Q: What does r²SCAN+rVV10 give for the β-Mo2N(101)/ferroelectric orthorhombic ZrO2(210) interface (remark: this method failed a lab check: work of separation)?
A: The work of separation is 2.37 J/m².

Q: What does TASK give for beta-beryllia (biaxially strained by -1.2% in the (100) plane)?
A: The calculated smallest direct gap is 9.742 eV.
Experiment gives unstrained BeO (P63mc) a band gap of 10.6 eV.

Task: estimate the r²SCAN result for tetragonal Zn2Ni3Nb [P4/mmm].
Answer: width of hyperbolic range 0.00 eV and mean interband ε2 from 800 to 2500 nm 43

Q: What does WC give for tetragonal FeRu2Hf3 [P4/mmm]?
A: The density of states within about 0.2 eV of the Fermi level is 0.322 states/eV per atom, the spin polarisation near the Fermi level is 33.42 % and the largest spin moment on one atom is 0.412 μB.

Task: estimate the r²SCAN result for interstitial P in BaNi12B6 [R-3m] (remark: with one B atom pushed out of its site).
Answer: volume that one added P atom takes up 15.5 Å³

Q: What does r²SCAN+rVV10 give for triclinic C15H11CrNO3 [P-1]?
A: The energy above hull is 268 meV/atom, the cohesive energy is 5.30 eV/atom and the density is 1.64 g/cm³.

Task: estimate the HSE06 result for monoclinic SrBC2 [P2_1/c].
Answer: calculated band gap 1.24 eV

Task: estimate the PBEsol result for rhombohedral Rb4STe [R-3m].
Answer: calculated band gap 1.79 eV

Q: What does r²SCAN give for tetragonal Sn2Ni4Sr [I4/mcm]?
A: The field gradient Vzz (Sr) is 11.3 ×10²¹ V/m², the field gradient's asymmetry (Sr) is 0.00, the quadrupole coupling size (Sr) is 83.5 MHz, the highest NQR line (Sr) is 13.9 MHz, the field gradient Vzz (Ni) is -1.77 ×10²¹ V/m² and the field gradient's asymmetry (Ni) is 0.55.

Task: estimate the r²SCAN result for Ca4Ag2Ga [R-3m].
Answer: elastic constant (C11) 60.0 GPa, elastic constant (C12) 23.1 GPa, elastic constant (C13) 17.9 GPa, elastic constant (C33) 54.6 GPa, elastic constant (C44) 18.8 GPa and elastic constant (C14) 2.3 GPa

Task: estimate the HSEsol result for tetragonal GaInAg2Te4 [I-4] (P = 8 GPa).
Answer: calculated band gap 1.53 eV
Measurements on AgGa0.5In0.5Te2 (alloy, I-42d) find a band gap of 1.16 eV (film, 295 K, optical absorption edge).

Q: What does r²SCAN+D3(BJ) give for cubic SbSe2 [Pa-3]?
A: The density is 5.926 g/cm³, the mean distance to the nearest neighbour is 2.794 Å, the lattice constant a is 6.793 Å and the shortest distance from Sb to another atom is 2.794 Å.

Q: What does HSE06 give for C on O's site in amorphous La2O3 (remark: this method missed its lab check; a learned potential made the glass)?
A: The standard deviation over sites of the vertical level above valence band (charge +2 to +1) is 0.09 eV, the standard deviation over sites of the vertical level above valence band (charge +1 to +2) is 0.09 eV, the standard deviation over sites of the vertical level above valence band (charge +1 to 0) is 0.26 eV, the standard deviation over sites of the vertical level above valence band (charge 0 to +1) is 0.24 eV, the standard deviation over sites of the vertical level above valence band (charge -1 to 0) is 0.27 eV and the standard deviation over sites of the vertical level above valence band (charge -1 to -2) is 0.20 eV.

Q: What does MACE-MPA-0 (machine-learned potential) give for RbKNb2O6 [R3m]?
A: The lowest optical phonon at the zone centre (negative if imaginary) is 133.4 cm⁻¹.

Task: estimate the r²SCAN result for the (001) surface of orthorhombic Ti5C4N [Immm] (a half-occupied layer of TiN termination above TiC).
Answer: surface energy 2.44 J/m2

Q: What does r²SCAN+rVV10 give for monoclinic NpBaRb2Te4 [P2/m]?
A: The energy above hull is 67 meV/atom, the cohesive energy is 3.79 eV/atom, the density is 5.29 g/cm³ and the formation energy with spin-orbit coupling is -1.442 eV/atom.

Q: What does r²SCAN+rVV10 give for MgHg3Te4 [P-43m]?
A: The bulk over shear modulus is 3.19, the longitudinal sound speed is 2.94 km/s, the transverse sound speed is 1.38 km/s, the mean sound speed is 1.56 km/s, the Debye temperature is 142 K and the minimum lattice thermal conductivity is 0.30 W/(m K).

Q: What does r²SCAN give for tetragonal ZnRhLaSi2 [I-4m2]?
A: The interband ε2 (0.5 eV) is 39, the interband ε2 (0.75 eV) is 37, the interband ε2 (1 eV) is 30, the interband ε2 (1.25 eV) is 17, the interband ε2 (1.5 eV) is 17 and the interband ε2 (2 eV) is 15.

Q: What does PBEsol give for tetragonal SnSc2 [P4/nmm]?
A: The volume is 23.0 Å³/atom.

Q: What does r²SCAN give for hexagonal AlGaTi4O2 [P-6m2]?
A: The resistivity times mean free path along worst axis is 38.6 ×10⁻¹⁶ Ω m².

Task: estimate the r²SCAN result for VW6Cr [Cmmm].
Answer: elastic constant (C44) 164 GPa, elastic constant (C55) 131 GPa and elastic constant (C66) 130 GPa

Task: estimate the PET-MAD-S 1.6 (machine-learned potential) result for body-centered cubic metallic lead (+1% uniaxial deformation along [001]).
Answer: energy relative to the unstrained cell -0.150 meV/atom and uniaxial stress, positive in tension -0.131 GPa

Q: What does r²SCAN give for rhombohedral Cd5Te4S [R3m]?
A: The density is 5.54 g/cm³, the energy above competing phases is 33 meV/atom and the cohesive energy is 2.32 eV/atom.

Task: estimate the PET-OMAD-S (machine-learned potential) result for triclinic Si4CSn2Ge [P1] (Cm-ordered, unlike-pair fraction 33%).
Answer: energy relative to the Cm order with 100% unlike pairs -3.191 meV/atom

Q: What does r²SCAN give for tetragonal Au4CuTa [P4/mmm]?
A: The elastic constant (C11) is 211 GPa, the elastic constant (C12) is 142 GPa, the elastic constant (C13) is 151 GPa, the elastic constant (C33) is 191 GPa, the elastic constant (C44) is 59.4 GPa and the elastic constant (C66) is 39.5 GPa.

Task: estimate the r²SCAN result for B2 IrSc [Pm-3m].
Answer: nearest neighbours (Sc–Ir) 2.78 Å

Q: What does GAM give for rhombohedral ZnCd2MgTe4 [R3m] (remark: without LO-TO splitting)?
A: The highest zone-center phonon is 253 cm-1.

Task: estimate the r²SCAN+rVV10 result for orthorhombic C10H4S4 [C222_1].
Answer: calculated band gap 3.30 eV

Task: estimate the r²SCAN result for orthorhombic Sn4PtPdSr2 [Amm2].
Answer: colour CIELAB (L*) 73, colour CIELAB (a*) 1, colour CIELAB (b*) -3 and colour CIELAB (C*) 3

Q: What does PBEsol give for hexagonal Al3CuPd2La3 [P-62m]?
A: The lowest optical phonon at the zone centre (negative if imaginary) is 76.96 cm⁻¹.

Q: What does r²SCAN shifted to the HSE06 gap give for monoclinic PuNaRb2O4 [P2/m]?
A: The refractive index at long wavelengths is 1.84, the electronic permittivity is 3.39, the refractive index at 589 nm is 1.88, the birefringence at long wavelengths is 0.197, the birefringence at 589 nm is 0.213 and the Abbe number is 30.

Q: What does PBEsol give for tetragonal Cu2Sc2Ba3O5S2 [I4/mmm]?
A: The formation energy is -2.50 eV/atom.